{"compound": "Cs2MnAuCl6", "space_group": "I4/mmm", "method": "PBE", "magnetic moment per atom [Bohr magnetons per atom]": 0.40}
{"compound": "cubic Li2LaIn", "space_group": "F-43m, cubic", "method": "r²SCAN", "atomic volume [Å3/atom]": 25.4}
{"compound": "La4Pt3Ge2Te2", "space_group": "Imm2", "method": "PBE", "magnetic moment per atom [Bohr magnetons per atom]": 0.00}
{"compound": "trigonal GeSi3", "space_group": "P3m1, trigonal", "method": "PBEsol", "remark": "doubtful: the gap is so narrow that the bands may be inverted", "conduction-band effective mass [m₀]": 0.27}
{"compound": "tetragonal Al2AsSb", "space_group": "P-4m2, tetragonal", "system": "+2% biaxial strain parallel to (001), zero out-of-plane strain", "method": "PBEsol+SOC", "frequency of the lowest Γ-point optical mode (negative values denote imaginary frequencies) [cm^-1]": 79.06}
{"compound": "orthorhombic BaSb2O4", "space_group": "Pbcn, orthorhombic", "method": "HSE06", "calculated energy gap [eV]": 2.89}
{"compound": "triclinic LiC5O4N2H3·H2O", "space_group": "P1, triclinic", "method": "r2SCAN+rVV10", "atomic volume [Å3/atom]": 9.1, "experiment": "volume 9.52 Å³/atom (110 K, diffraction)"}
{"compound": "rhombohedral ZrSiC2", "space_group": "R3m, rhombohedral", "method": "PBEsol", "atomic volume [Å3/atom]": 13.1}
{"compound": "cubic U3Fe3Sb4", "space_group": "I-43d, cubic", "method": "PBEsol", "atomic volume [Å3/atom]": 19.1}
{"compound": "trigonal B2NP", "space_group": "P3m1, trigonal", "system": "under an applied pressure of 3 GPa", "method": "PBEsol", "frequency of the lowest Γ-point optical mode (negative values denote imaginary frequencies) [cm^-1]": 264.9}
{"compound": "anti-K2NiF4-type Ca4Sb2O", "method": "diffusion Monte Carlo on cohesion (with LDA's fixed nodes, against r2SCAN+rVV10)", "DMC correction to E_coh [eV atom⁻¹]": -0.37}
{"compound": "cubic CeO2", "system": "under an applied pressure of 2.5 GPa", "method": "LDA", "remark": "doubtful", "conduction-band effective mass [m₀]": 3.15}